First-principles data

## MoReS2Se2 in P-6m2, no. 187, +1.5% [11-20] uniaxial strain
r2SCAN+rVV10 results
near-Fermi-level density of states (DOS, window half-width ≈ 0.2 eV): 0.417 states/eV per atom

## titanium in Fm-3m, no. 225, +1.6% biaxial strain parallel to (111), zero out-of-plane strain
PBE results
near-Fermi-level density of states (DOS, window half-width ≈ 0.2 eV): 1.790 states/eV per atom
mean magnitude of the group velocity on the Fermi surface: 3.229 10⁵ m/s
Drude plasma energy ħω_p averaged over directions: 5.529 eV
in-plane Drude plasma frequency: 5.545 eV
Drude plasma frequency for light polarized along c: 5.496 eV
(ρλ)_avg over directions: 5.740 10⁻¹⁶ Ω m²
observed: unstrained Ti (P63/mmc): plasma energy 2.52 eV (Drude fit by eye to infrared optical constants)

## Ru2CoPtAl4 in P4/mmm, no. 123, (110) surface, d_slab = 10.5 Å
r2SCAN results
near-Fermi-level density of states (DOS, window half-width ≈ 0.2 eV): 0.494 states/eV per atom

## Ti2VC3 in I4/mmm, no. 139
PBEsol results
near-Fermi-level density of states (DOS, window half-width ≈ 0.2 eV): 0.349 states/eV per atom
polycrystalline shear modulus in the Voigt-Reuss-Hill approximation: 203.7 GPa
E_VRH: 493.9 GPa
elastic stiffness constant C11: 538.9 GPa
elastic stiffness constant C12: 188.2 GPa
elastic stiffness constant C13: 127.4 GPa

## TaAsCl in R3m, no. 160
r2SCAN results
near-Fermi-level density of states (DOS, window half-width ≈ 0.2 eV): 0.471 states/eV per atom
mean magnitude of the group velocity on the Fermi surface: 4.078 10⁵ m/s

## GeCoSi in F-43m, no. 216
PBEsol results
near-Fermi-level density of states (DOS, window half-width ≈ 0.2 eV): 0.432 states/eV per atom
mean magnitude of the group velocity on the Fermi surface: 6.501 10⁵ m/s
polycrystalline shear modulus in the Voigt-Reuss-Hill approximation: 51.84 GPa
E_VRH: 140.0 GPa
elastic stiffness constant C11: 211.4 GPa
elastic stiffness constant C12: 128.7 GPa

## CuAl2S4, 2D slab
PBE+D3 results
near-Fermi-level density of states (DOS, window half-width ≈ 0.2 eV): 0.355 states/eV per atom

## elemental rubidium in Im-3m, no. 229, biaxial ε∥ = +1.6%, (001) plane
r2SCAN results
near-Fermi-level density of states (DOS, window half-width ≈ 0.2 eV): 0.825 states/eV per atom
mean magnitude of the group velocity on the Fermi surface: 8.181 10⁵ m/s
Drude plasma energy ħω_p averaged over directions: 3.818 eV
in-plane Drude plasma frequency: 3.819 eV
Drude plasma frequency for light polarized along c: 3.816 eV
(ρλ)_avg over directions: 26.49 10⁻¹⁶ Ω m²
observed: unstrained Rb (Im-3m): plasma energy 3.65 eV (from optical plasma edge, core polarisation neglected)

## CaTl in Pm-3m, no. 221, cell parameters taken from CaHg
optB88-vdW results
near-Fermi-level density of states (DOS, window half-width ≈ 0.2 eV): 0.457 states/eV per atom

## rock-salt LaS in Fm-3m, -2.4% biaxial strain in the (001) plane
PBEsol results
near-Fermi-level density of states (DOS, window half-width ≈ 0.2 eV): 0.526 states/eV per atom
mean magnitude of the group velocity on the Fermi surface: 7.330 10⁵ m/s
Drude plasma energy ħω_p averaged over directions: 6.051 eV
in-plane Drude plasma frequency: 6.149 eV
Drude plasma frequency for light polarized along c: 5.849 eV
(ρλ)_avg over directions: 10.80 10⁻¹⁶ Ω m²

## B1 yttrium monoselenide, biaxial ε∥ = +2%, (001) plane
PBE results
near-Fermi-level density of states (DOS, window half-width ≈ 0.2 eV): 0.534 states/eV per atom
mean magnitude of the group velocity on the Fermi surface: 7.779 10⁵ m/s
E(ε) − E(0): 11.57 meV atom⁻¹
average in-plane stress (tensile positive): 3.704 GPa
Drude plasma energy ħω_p averaged over directions: 6.115 eV
in-plane Drude plasma frequency: 6.053 eV

## rock-salt zirconium(III) nitride in Fm-3m, no. 225, biaxial ε∥ = -0.75%, (001) plane
r2SCAN results
near-Fermi-level density of states (DOS, window half-width ≈ 0.2 eV): 0.319 states/eV per atom
mean magnitude of the group velocity on the Fermi surface: 10.55 10⁵ m/s
Drude plasma energy ħω_p averaged over directions: 8.994 eV
in-plane Drude plasma frequency: 9.025 eV
Drude plasma frequency for light polarized along c: 8.933 eV
(ρλ)_avg over directions: 6.633 10⁻¹⁶ Ω m²
observed: ZrN (Fm-3m): plasma energy 7.35 eV (film, 295 K, Drude-Lorentz fit to published optical spectra), plasma energy 7.66 eV (film, 295 K, Drude-Lorentz fit to published optical spectra)

## cubic dimagnesium stannide, biaxial ε∥ = +2%, (001) plane
r2SCAN results
near-Fermi-level density of states (DOS, window half-width ≈ 0.2 eV): 0.035 states/eV per atom
E(ε) − E(0): 6.066 meV atom⁻¹
average in-plane stress (tensile positive): 1.805 GPa

## antiperovskite Sc3InC in Pm-3m
revTPSS results
remark: doubtful
near-Fermi-level density of states (DOS, window half-width ≈ 0.2 eV): 0.136 states/eV per atom

## TaAg3 in Pm-3m, no. 221
optB86b-vdW results
near-Fermi-level density of states (DOS, window half-width ≈ 0.2 eV): 1.830 states/eV per atom
mean magnitude of the group velocity on the Fermi surface: 2.182 10⁵ m/s

## Zr2HfCN2 in I4/mmm
PBE results
near-Fermi-level density of states (DOS, window half-width ≈ 0.2 eV): 0.254 states/eV per atom

## YIr2 in Fd-3m, on the lattice of YAl2
WC results
near-Fermi-level density of states (DOS, window half-width ≈ 0.2 eV): 0.708 states/eV per atom

## Ag3OI in Pm-3m, no. 221
PBEsol+D3(BJ) results
near-Fermi-level density of states (DOS, window half-width ≈ 0.2 eV): 0.260 states/eV per atom

## D022 VAl3 in I4/mmm
r2SCAN results
remark: doubtful
near-Fermi-level density of states (DOS, window half-width ≈ 0.2 eV): 0.158 states/eV per atom

## CoTe2, sheet, two layers, turned 180°, Te over Te
LDA results
near-Fermi-level density of states (DOS, window half-width ≈ 0.2 eV): 0.626 states/eV per atom

## TaW7 in Im-3m, no. 229
rVV10 results
near-Fermi-level density of states (DOS, window half-width ≈ 0.2 eV): 0.420 states/eV per atom

## hcp elemental cadmium in P63/mmc, no. 194
RPBE results
near-Fermi-level density of states (DOS, window half-width ≈ 0.2 eV): 0.272 states/eV per atom

## RhIrAl2 in P4/mmm, on the lattice of RhNiAl2
PBEsol results
near-Fermi-level density of states (DOS, window half-width ≈ 0.2 eV): 0.259 states/eV per atom
mean magnitude of the group velocity on the Fermi surface: 4.659 10⁵ m/s

## rock-salt HfN in Fm-3m, +1.2% biaxial strain in the (110) plane
PBE results
near-Fermi-level density of states (DOS, window half-width ≈ 0.2 eV): 0.315 states/eV per atom
mean magnitude of the group velocity on the Fermi surface: 10.45 10⁵ m/s
Drude plasma energy ħω_p averaged over directions: 8.986 eV
(ρλ)_avg over directions: 6.737 10⁻¹⁶ Ω m²
E(ε) − E(0): 5.283 meV atom⁻¹
average in-plane stress (tensile positive): 5.916 GPa
observed: HfN (Fm-3m): plasma energy 8.01 eV (film, 295 K, Drude-Lorentz fit to published optical spectra)

## HfWC, (11-20)-oriented film, around 8 Å in thickness
r2SCAN results
near-Fermi-level density of states (DOS, window half-width ≈ 0.2 eV): 0.626 states/eV per atom

## copper, biaxial ε∥ = -2.25%, (001) plane
PBEsol results
near-Fermi-level density of states (DOS, window half-width ≈ 0.2 eV): 0.296 states/eV per atom
mean magnitude of the group velocity on the Fermi surface: 10.92 10⁵ m/s
Drude plasma energy ħω_p averaged over directions: 9.156 eV
in-plane Drude plasma frequency: 9.137 eV
Drude plasma frequency for light polarized along c: 9.192 eV
(ρλ)_avg over directions: 6.430 10⁻¹⁶ Ω m²
observed: unstrained Cu (Fm-3m): plasma energy 8.4 eV (300 K, infrared Drude fit), plasma energy 8.76 eV (Drude fit to optical data), plasma energy 9.04 eV (unscreened Drude value)

## Zr2HfC3 in I4/mmm, no. 139, cell parameters taken from Zr2TaC3
LDA results
near-Fermi-level density of states (DOS, window half-width ≈ 0.2 eV): 0.139 states/eV per atom

## CaPd2Ge2 in I4/mmm, no. 139
PBEsol results
near-Fermi-level density of states (DOS, window half-width ≈ 0.2 eV): 0.522 states/eV per atom
polycrystalline shear modulus in the Voigt-Reuss-Hill approximation: 29.73 GPa
E_VRH: 81.06 GPa
elastic stiffness constant C11: 141.2 GPa
elastic stiffness constant C12: 55.94 GPa
elastic stiffness constant C13: 89.50 GPa

## Cu3Au-type Pt3Sn, under 4 GPa pressure
revPBE results
near-Fermi-level density of states (DOS, window half-width ≈ 0.2 eV): 0.287 states/eV per atom
mean magnitude of the group velocity on the Fermi surface: 3.183 10⁵ m/s

## La2MnFeO6 in R-3, no. 148, +2% [0001] uniaxial strain
PBE results
remark: not the ground state
near-Fermi-level density of states (DOS, window half-width ≈ 0.2 eV): 0.279 states/eV per atom
spin polarization P close to the Fermi level: -99.94 %
largest single-site spin moment (m_max): 3.552 μB

## ZrNbCN in P3m1, no. 156, cell parameters taken from VNbCN
LDA results
near-Fermi-level density of states (DOS, window half-width ≈ 0.2 eV): 0.205 states/eV per atom
mean magnitude of the group velocity on the Fermi surface: 5.569 10⁵ m/s

## MnP-type nickel monogermanide, shear strain of +6.75% between the [010] and [001] directions
LDA results
near-Fermi-level density of states (DOS, window half-width ≈ 0.2 eV): 0.318 states/eV per atom
E(ε) − E(0): 14.40 meV atom⁻¹
shear stress τ: 5.104 GPa